DFT results

Ni5Al3 (space group Cmmm), -1% biaxial strain in the (100) plane
functional: EAM (force field)
softest optical mode frequency at q = 0 (negative if unstable): 120.2 cm⁻¹

Zr-Ru-Sn compound ZrRu2Sn (space group Fm-3m), +1% biaxial strain in the (001) plane, other dimensions held
functional: PBEsol
softest optical mode frequency at q = 0 (negative if unstable): 179.2 cm⁻¹

Nb-W-Mo compound NbWMo4 (space group Cmmm)
functional: HSE06
softest optical mode frequency at q = 0 (negative if unstable): 160.9 cm⁻¹

HfPt2Ag (space group P4/mmm)
functional: PET-OMat-S (machine-learned potential)
softest optical mode frequency at q = 0 (negative if unstable): 93.01 cm⁻¹

TaNi2Cu (space group Pmmm), on the lattice of TaPt2Cu
functional: MACE-MPA-0 (machine-learned potential)
softest optical mode frequency at q = 0 (negative if unstable): 69.90 cm⁻¹

TaMo3Se7Te (space group P3m1), at 4.5 GPa
functional: r2SCAN+D3(BJ)
softest optical mode frequency at q = 0 (negative if unstable): 23.20 cm⁻¹

mercury tin selenide (HgSnSe) (space group Cmme)
functional: LDA
softest optical mode frequency at q = 0 (negative if unstable): -29.22 cm⁻¹

ZrSn2S3Se3 (space group P3m1)
functional: r2SCAN+D3(BJ)-ATM
softest optical mode frequency at q = 0 (negative if unstable): 18.49 cm⁻¹

potassium oxide (KO) (space group P-6m2)
functional: r²SCAN
softest optical mode frequency at q = 0 (negative if unstable): 107.8 cm⁻¹

Cu-Ag-Sn compound Cu2AgSn6 (space group C2/m)
functional: SevenNet-l3i5 (machine-learned potential)
softest optical mode frequency at q = 0 (negative if unstable): 29.79 cm⁻¹

Ba2SiO4 (space group I4/mmm)
functional: r²SCAN
remark: doubtful: two programs disagree under PBEsol
softest optical mode frequency at q = 0 (negative if unstable): -264.2 cm⁻¹

SrMgZn2F8 (space group Cmmm), +2.4% biaxial strain in the (001) plane
functional: r2SCAN+D4
softest optical mode frequency at q = 0 (negative if unstable): 51.92 cm⁻¹
mean high-frequency relative permittivity: 2.179
zero-frequency electronic refractive index (directional average): 1.476

yttrium nickel phosphide (YNiP) (space group P63/mmc)
functional: r²SCAN
softest optical mode frequency at q = 0 (negative if unstable): 124.5 cm⁻¹

ZrSnS2Te2 (space group P3m1), -1.5% uniaxial strain along [11-20]
functional: r2SCAN+D3(BJ)
softest optical mode frequency at q = 0 (negative if unstable): 20.35 cm⁻¹

alpha-Si3N4 (space group P31c), +2.25% shear strain between [0001] and [11-20]
functional: PBEsol
softest optical mode frequency at q = 0 (negative if unstable): 190.3 cm⁻¹
mean high-frequency relative permittivity: 4.332
zero-frequency electronic refractive index (directional average): 2.081
expt.: unstrained Si3N4 (P63/m): electronic permittivity = 4; unstrained Si3N4 (α, P31c): refractive index = 2.1 (single crystal)

Tl3TeBr (space group C2/m), -3% biaxial strain in the (100) plane
functional: HSE06
softest optical mode frequency at q = 0 (negative if unstable): 12.75 cm⁻¹

Mg2CdBN3 (space group P63/mmc)
functional: PET-OMAD-S (machine-learned potential)
softest optical mode frequency at q = 0 (negative if unstable): 26.46 cm⁻¹

Ba2BeN2 (space group I4/mmm), -1.5% uniaxial strain along [100]
functional: PBEsol+D3(BJ)
softest optical mode frequency at q = 0 (negative if unstable): 57.96 cm⁻¹

Ge2BiSbSe5 (space group Cm)
functional: r²SCAN
softest optical mode frequency at q = 0 (negative if unstable): -75.18 cm⁻¹

rubidium gold bromide (Rb2AuBr) (space group Fm-3m), on the lattice of Cs2AuBr
functional: vdW-DF-cx
softest optical mode frequency at q = 0 (negative if unstable): 49.27 cm⁻¹

gallium tin iodide (Ga2SnI6) (space group R3)
functional: SevenNet-0+D3(BJ) (machine-learned potential)
softest optical mode frequency at q = 0 (negative if unstable): 23.61 cm⁻¹

Mo-Cr compound MoCr7 (space group I4/mmm), -1% biaxial strain in the (001) plane
functional: HSE06
softest optical mode frequency at q = 0 (negative if unstable): 23.87 cm⁻¹

CoPS (space group Pmn21), -2% uniaxial strain along [100]
functional: PBEsol
softest optical mode frequency at q = 0 (negative if unstable): 199.2 cm⁻¹

Sc-Pd-Ga-Al compound ScPdGaAl4 (space group P4/mmm)
functional: PET-MAD-S 1.6 (machine-learned potential)
softest optical mode frequency at q = 0 (negative if unstable): 126.8 cm⁻¹

Ag-Zn-Al compound AgZn2Al (space group Pmmn)
functional: PBEsol
softest optical mode frequency at q = 0 (negative if unstable): 52.04 cm⁻¹
λep: 0.321
electronic mean free path ℓ at room temperature: 17.04 nm

K4H4TeSSe2 (space group Cm)
functional: PBEsol
softest optical mode frequency at q = 0 (negative if unstable): 30.91 cm⁻¹
mean high-frequency relative permittivity: 3.380
zero-frequency electronic refractive index (directional average): 1.839

rubidium gold copper telluride (Rb2AuCuTe2) (space group C2/m)
functional: PBEsol
softest optical mode frequency at q = 0 (negative if unstable): 14.52 cm⁻¹

hafnium silicide (Hf5Si) (space group R32)
functional: PBEsol
softest optical mode frequency at q = 0 (negative if unstable): 54.78 cm⁻¹

Hf-Mo compound HfMo3 (space group P4/mmm)
functional: PET-OMAD-S (machine-learned potential)
softest optical mode frequency at q = 0 (negative if unstable): 146.7 cm⁻¹

C40 TaGe2
functional: PET-MAD-S 1.6 (machine-learned potential)
softest optical mode frequency at q = 0 (negative if unstable): 108.0 cm⁻¹

SrCu (space group R-3m), -3% uniaxial strain along [0001]
functional: SevenNet-l3i5 (machine-learned potential)
softest optical mode frequency at q = 0 (negative if unstable): 72.76 cm⁻¹

Ti-Ta-Zn compound Ti2TaZn (space group P4/mmm)
functional: PET-OMat-S (machine-learned potential)
softest optical mode frequency at q = 0 (negative if unstable): 132.9 cm⁻¹